Q: What does a Pourbaix diagram (r²SCAN, with tabulated energies of ions and oxides) give for TaMn2B4 (Immm) (pH: 7)?
A: The Gibbs free energy relative to the stable Pourbaix phases at 1.23 V and pH 7 is 6.03 eV atom⁻¹, the mole fraction of constituent elements other than O and H leached or evolved as gas at 1.23 V, pH 7 is 57 % and the volume of O-bearing solid corrosion products normalized to the volume of material consumed (pH 7, 1.23 V) is 1.6.